Calculated properties

compound & symmetry & case & functional & remark & result & measured \\
\hline
K$_{2}$Se(111) covered by LaPt$_{2}$(111) & - & - & r²SCAN+rVV10 & - & shortest distance across the interface 2.50 Å; dipole-induced potential shift at the interface 3.07 eV & - \\
LaV2Al20 & Fd-3m & - & revTPSS & - & lattice constant a 14.484 Å & a = 14.622 Å (CeCr2Al20-type cubic, powder, 300 K, X-ray diffraction) \\
Ni$_{4}$Si$_{2}$Sr & I4/mcm & - & r2SCAN & - & formation enthalpy -0.42 eV per atom & - \\
CeK$_{4}$O$_{12}$Pu$_{3}$ & P$\bar{1}$ & - & HSE06 & - & calculated band gap E$_{g}$ 2.41 eV & - \\
Pb$_{7}$SnTe$_{8}$ & Fm$\bar{3}$m & - & r²SCAN+rVV10 and r²SCAN & - & mean energy of the longitudinal polar phonons 14 meV & - \\
CaNaP & P$\bar{6}$2m & - & r2SCAN & - & G 35 GPa; Young's modulus 83 GPa & - \\
nickel digermanide & Cmce & - & r2SCAN & - & crystallographic density D$_{x}$ 7.62 g/cm³; E$_{hull}$ (compound itself excluded from the hull) 89 meV per atom; crystal binding energy relative to isolated atoms 4.22 eV per atom; DOS at E$_{F}$ 0.37 per eV per atom & - \\
As$_{2}$F$_{12}$Pd & P$\bar{1}$ & - & r²SCAN+rVV10 & - & Pugh's ratio B/G 2.12; longitudinal speed of sound 2.86 km s⁻¹; transverse sound velocity 1.54 km s⁻¹; mean sound velocity v$_{m}$ 1.72 km s⁻¹; characteristic Debye temperature Θ 219 K; minimum lattice thermal conductivity κ$_{min}$ 0.61 W/m·K & - \\
BaCu$_{2}$Sn & P6$_{3}$/mmc & - & r2SCAN & - & dip position in the reflection spectrum 390 nm; dip reflectance 36 % & - \\
SrMgTe2 & P2/m & - & r²SCAN+rVV10 & - & mean atomic volume 35.4 Å³ per atom & - \\
AuBa$_{2}$Bi & Fm$\bar{3}$m & - & r²SCAN+rVV10 & - & electron effective mass m* 0.17 m_0 & - \\
GeIr & Pnma & - & r2SCAN & - & real part of the dielectric constant at a wavelength of 633 nm 9.0; imaginary permittivity ε″ at 633 nm 15 & - \\
BaAlF5 & P212121 & at 600 K & r2SCAN & - & κ$_{ph}$ ∥ a 1.2 W/m·K; lattice contribution to the b-axis thermal conductivity 0.97 W/m·K; κ$_{L}$,c 1.0 W/m·K & - \\
AgBiGeTe$_{3}$ & Imm2 & - & r²SCAN+rVV10 & - & average partial charge on silver by Bader partitioning 0.23 e; average partial charge on bismuth by Bader partitioning 0.75 e; average partial charge on germanium by Bader partitioning 0.45 e; average partial charge on tellurium by Bader partitioning -0.47 e & - \\
HfN$_{4}$Ru$_{3}$ & Pm$\bar{3}$m & - & PET-OMat-S (machine-learned potential) & without LO-TO splitting & top zone-centre optical mode 476 cm⁻¹ & - \\
Ca2BiI & R-3m & - & evGW0@r²SCAN & - & calculated band gap E$_{g}$ 1.96 eV & - \\